First-principles data

crystal & symmetry & system & theory & remark & result & measured \\
\hline
C10Br8N2 & P21/c & - & GW (G₀W₀@r2SCAN) & - & theoretical minimum direct band gap 4.654 eV & - \\
La2H2TeSe & P-3m1 & - & HSE06 hybrid DFT & - & theoretical band-gap energy 2.6 eV & - \\
Nb3Mo3Ni2 & P4mm & - & MACE-MPA-0 (machine-learned potential) & - & min. optical phonon freq. at Γ (imag. as negative) 88.94 1/cm & - \\
Sr2ZnZrS5 & Cmc21 & T = 300 K & r2SCAN meta-GGA & - & Λ_median of heat-carrying phonons 12 nm; median phonon group velocity (heat-carrying modes) 2.2 km s⁻¹; median lifetime of heat-carrying phonons 5.7 ps & - \\
amorphous GeO2 & - & Bi on Ge's site, mean over sites & HSE06 hybrid DFT & this method failed its lab check; a learned potential made the glass & effective correlation energy U for charge state 0 0.73 eV & - \\
potassium hexafluoroniobate (KNbF6) & P42/mcm & CB electrons & HSE06 + spin-orbit coupling & The electrons are so heavy that they may hop rather than move in bands, which the calculation assumes & S at carrier concentration 1e+18 cm⁻³ and T = 300 K -853 uV/K; S at carrier concentration 1e+19 cm⁻³ and T = 300 K -654 uV/K; S at carrier concentration 1e+20 cm⁻³ and T = 300 K -456 uV/K; S at carrier concentration 1e+21 cm⁻³ and T = 300 K -255 uV/K & - \\
Zr3N & P6322 & - & WC & doubtful: the average over energy may be far from the value at the Fermi level itself, and can even change the other way & electronic DOS in a window of about ±0.2 eV centered on the Fermi energy 0.667 states/eV per atom & - \\
LuMnO3 & P63cm & - & r2SCAN0 & - & theoretical lowest direct bandgap 3.81 eV & LuMnO3 (P63cm): smallest direct gap 1.5 eV (film, direct Tauc plot) \\
BaMoO3(110) (Pm-3m)/W(111) (Im-3m) junction, coincidence cell 4 & - & - & r2SCAN+rVV10 & - & separation work 2.38 J/m²; shortest nearest-neighbour distance across the interface 1.86 Å; Φ(BaMoO3) − Φ(W) -0.570 eV & - \\
ZrSn(BO3)2 & R-3 & - & r2SCANh & - & magnetic moment per atom 0.0 μB/atom & - \\
CsHgBrI2 & P21/m & - & HSE06 hybrid DFT & - & shortest interatomic distance 2.617 Å & - \\
AgIrS2 & R-3m & - & r2SCAN meta-GGA & - & hole effective mass (harmonic mean over directions) 0.667 m₀ & - \\
BaAg2HfF8 & P2/m & - & r2SCAN meta-GGA & - & distance to the convex hull 97 meV/atom; cohesive energy per atom 4.85 eV atom⁻¹; density 5.84 g cm⁻³; energy of formation including the spin-orbit interaction -3.087 eV atom⁻¹ & - \\
CdCoCu4O6 & Pmm2 & - & DFT (PBEsol) & not the ground state & min. optical phonon freq. at Γ (imag. as negative) 64.97 1/cm & - \\
Mo4SeTe7 & P3m1 & -3.6% biaxial strain in (0001), no Poisson relaxation & rev-vdW-DF2 & - & ΔE vs. the undeformed cell 36.10 meV/atom; average of the two in-plane principal stresses (tension taken as positive) -6.840 GPa & - \\
C6H18N4O6 & P21/c & - & r2SCAN+rVV10 shifted to the HSE06 gap & - & refractive index extrapolated to infinite wavelength 1.57; electronic dielectric constant 2.48; refractive index at a wavelength of 589 nm 1.59; static electronic birefringence 0.090; birefringence (λ = 589 nm) 0.096; Abbe number (νd) 56 & - \\
antimony(III) telluride (Sb2Te3) & Pnma & - & strained cells' levels (r2SCAN, without spin-orbit coupling) & - & hole deformation potential 3.1 eV & - \\
Co2Al9(101) (P21/c)/V3Sn(111) (Pm-3n) junction & - & - & r2SCAN+rVV10 & - & separation work 4.01 J/m²; shortest nearest-neighbour distance across the interface 2.21 Å & - \\
AlInAs2(112) (P-4m2) [zincblende (110)]/Y3Al5O12(110) (Ia-3d) junction & - & - & r2SCAN+rVV10 & - & shortest nearest-neighbour distance across the interface 1.79 Å & - \\
Rb2Na2ThS4 & C2/m & - & r2SCAN+rVV10 & - & hole effective mass along the b axis 1.5 m₀; hole effective mass at 3° from the a axis 4.0 m₀; m* of holes at 3° from the normal to (001) 42 m₀ & - \\
ScPbIO6 & P312 & - & DFT (PBEsol) & - & volume 15 Å³ per atom & - \\
Ti4FeCo3 & P4/mmm & - & EAM (force field) & - & G_VRH 37.40 GPa; aggregate Young's modulus Y (VRH) 102.5 GPa; elastic modulus C11 143.9 GPa; elastic modulus C12 125.9 GPa; elastic modulus C13 126.8 GPa; elastic modulus C33 141.6 GPa & - \\
Hg3Zn5S4Te4 & Pm & - & DFT (PBEsol) & - & theoretical E_LUMO − E_HOMO 0.000 eV & - \\
AgNiI4 & C2 & - & HSE06 hybrid DFT & - & maximum atom-resolved spin moment 1.522 μ_B & - \\
CdZn4Te4S & Imm2 & - & r2SCAN and r2SCAN+rVV10 & - & electronic dielectric constant 7.39; ionic part of the relative permittivity 2.87; refractive index (RI) 2.72; refractive index anisotropy (Δn) 0.025; sub-bandgap reflectance 0.214; αe 44.5 Å³ per formula unit & - \\
Sr2LaWO6 & C2/m & - & r2SCAN+U & - & electron effective mass m* along a direction tilted 5° from the reciprocal axis a* 0.84 m₀; electron effective mass perpendicular to that direction 1.5 m₀ & - \\
PtSSe & P-3m1 & - & r2SCAN+D3(BJ) & - & unit-cell parameter a 3.635 Å; c-axis length 10.41 Å; density 8.531 g cm⁻³; mean distance to the closest neighbouring atom 2.439 Å; average interlayer distance d 5.206 Å & - \\
CdSe0.629Te0.371 & F-43m & randomly mixed alloy & HSE06 hybrid DFT & - & theoretical energy gap including spin-orbit interaction 1.25 eV; theoretical bowing parameter b of the energy gap 0.50 eV; bowing parameter with spin-orbit coupling 0.55 eV & - \\
Ca3YAu4 & Im-3m & - & r2SCAN meta-GGA & - & density of states at the Fermi level 0.64 per eV per atom & - \\
Li2UO4 & Cmmm & - & HSE06+BSE & doubtful & binding energy of the lowest Q = 0 exciton 1.811 eV & - \\
Tc3Se4Cl & P-1 & - & r2SCAN+rVV10 & - & density of states effective mass of holes 0.67 m₀; effective density of states in the valence band at room temperature 1.4e+19 per cm³; energy separation between the two highest valence bands 0.10 eV & - \\
Er3Ir4Ge13 & Pm-3n & - & r2SCAN meta-GGA & - & mean atoms-in-molecules (AIM) charge on Er 1.69 e; mean atoms-in-molecules (AIM) charge on Ir -1.19 e; mean atoms-in-molecules (AIM) charge on Ge -0.02 e & - \\